Compound	Space group	Case	experiment	Functional	Remark	Result
amorphous SnMgGaOx (Sn:Mg:Ga = 64:29:7)	-	-	-	r2SCAN+rVV10	a learned potential made the glass	harmonic heat capacity (100 K) 0.170 J/(g K); harmonic heat capacity (150 K) 0.264 J/(g K); harmonic heat capacity (200 K) 0.338 J/(g K); harmonic heat capacity (250 K) 0.394 J/(g K); harmonic heat capacity (300 K) 0.435 J/(g K); harmonic heat capacity (400 K) 0.488 J/(g K)
amorphous Ge–Te–Se–S (40 at.% Ge, 21 at.% Te, 18 at.% Se and 21 at.% S)	-	-	-	r2SCAN+rVV10	a learned potential made the glass	density 4.492 g/cm³; Young's modulus 25.302 GPa; mean coordination 2.800; mean bond length 2.456 Å; formation energy -0.117 eV/atom
AgGaP2S6	C2	-	-	r2SCAN+rVV10	-	bulk modulus 35 GPa
monoclinic tantalum trisulphide	P21/m, No. 11	-	-	r2SCAN+rVV10	-	states at the Fermi level 0.23 per eV per atom
orthorhombic ZnAgAu2	Cmmm, No. 65	-	-	hybrid DFT (HSE06)	-	theoretical band gap 0.00 eV
rhombohedral Zr3N2	R-3c, No. 167	-	-	DFT (r2SCAN)	-	bulk modulus 206 GPa
hexagonal Ni2Fe3Ca	P6/mmm, No. 191	-	-	DFT (r2SCAN)	-	largest atomic moment 2.95 μB; magnetisation 1.27 T; size of the spin polarisation at Fermi level 69 %; lead of parallel spins over the best other order 52 meV per magnetic atom
tetragonal Cu4Sc	I4/m, No. 87	-	-	DFT (r2SCAN)	-	interband ε2 (0.5 eV) 13; interband ε2 (0.75 eV) 11; interband ε2 (1 eV) 14; interband ε2 (1.25 eV) 26; interband ε2 (1.5 eV) 37; interband ε2 (2 eV) 25
monoclinic BaAgC2O6	C2/c, No. 15	-	-	DFT (r2SCAN)	-	vibrational free energy (50 K) 92 meV/atom; vibrational free energy (100 K) 90 meV/atom; vibrational free energy (200 K) 77 meV/atom; vibrational free energy (298 K) 58 meV/atom; vibrational free energy (600 K) -34 meV/atom; vibrational free energy (1000 K) -205 meV/atom
orthorhombic-I zirconium oxide	-	strained +1.5% in shear between [010] and [001]	unstrained ZrO2 (phase not stated): refractive index 2.1 (at 633 nm)	G0W0+BSE	-	refractive index at 589 nm with excitons 2.328
GaAlO3	Pna21	holes	-	HSE06 + spin-orbit coupling	The holes are so heavy that they may hop rather than move in bands, which the calculation assumes	highest power factor over relaxation time (300 K) 11 ×10¹⁰ W/(m K² s); highest power factor over relaxation time (600 K) 11 ×10¹⁰ W/(m K² s); highest power factor over relaxation time (900 K) 11 ×10¹⁰ W/(m K² s)
BaCo2AsP	I4mm	-	-	r2SCAN + spin-orbit coupling	-	spin magnetisation 0.14 T
tetragonal strontium pernitride	I4/mmm, No. 139	-	-	DFT (r2SCAN)	-	elastic constant (C11) 120 GPa; elastic constant (C12) 52.9 GPa; elastic constant (C13) 17.5 GPa; elastic constant (C33) 283 GPa; elastic constant (C44) 17.0 GPa; elastic constant (C66) 57.2 GPa
CsPb2PuO6	R3	-	-	hybrid DFT (HSE06)	-	theoretical band gap 2.43 eV
monoclinic InNi2Y4Ge4	C2/m, No. 12	-	-	DFT (r2SCAN)	-	states at the Fermi level 0.30 per eV per atom
Na2PdO2	Immm	Ca on Na's site, in the growth that favours it most	-	r2SCAN with HSE06 band edges	further charges may be stable	formation energy with Fermi level in mid gap 1.54 eV
orthorhombic OsHoB2	Pnma, No. 62	-	-	DFT (r2SCAN)	-	elastic constant (C11) 381 GPa; elastic constant (C12) 92.4 GPa; elastic constant (C13) 141 GPa; elastic constant (C22) 439 GPa; elastic constant (C23) 164 GPa; elastic constant (C33) 389 GPa
triclinic C24H46Cl2P2Pd	P-1, No. 2	-	-	r2SCAN+rVV10	-	energy above hull 54 meV/atom; cohesive energy 4.29 eV/atom; density 1.54 g/cm³
Y2Ag3ScS6	C2/m	-	-	DFT (r2SCAN)	-	hole mass (at 24° from c) 0.35 m_e; hole mass (along b) 0.93 m_e; hole mass (at 6° from [101]) 1.8 m_e
Ca3InAs2N	Immm	electrons	-	HSE06 + spin-orbit coupling	-	highest power factor over relaxation time (300 K) 3.5 ×10¹⁰ W/(m K² s); highest power factor over relaxation time (600 K) 13 ×10¹⁰ W/(m K² s); highest power factor over relaxation time (900 K) 25 ×10¹⁰ W/(m K² s)
monoclinic HfIn3F9	Cc, No. 9	-	-	DFT (r2SCAN)	-	energy above hull 68 meV/atom; cohesive energy 4.60 eV/atom; density 4.67 g/cm³; formation energy with spin-orbit coupling -2.940 eV/atom
anti-Th3P4-type Bi3La4	-	-	-	r2SCAN+rVV10	-	states at Fermi level with spin-orbit coupling 0.67 per eV per atom
AgInTe2	I-42d	-	bulk modulus 34.01 GPa (powder)	r2SCAN+rVV10	-	bulk modulus 45 GPa
Fe3NiSb12	R-3	-	-	DFT (r2SCAN)	-	plasma frequency 0.72 eV; rms Fermi velocity 2.42 ×10⁵ m/s; resistivity times mean free path 276 ×10⁻¹⁶ Ω m²; lowest plasma frequency 0.71 eV; highest plasma frequency 0.72 eV; resistivity times mean free path along best axis 274 ×10⁻¹⁶ Ω m²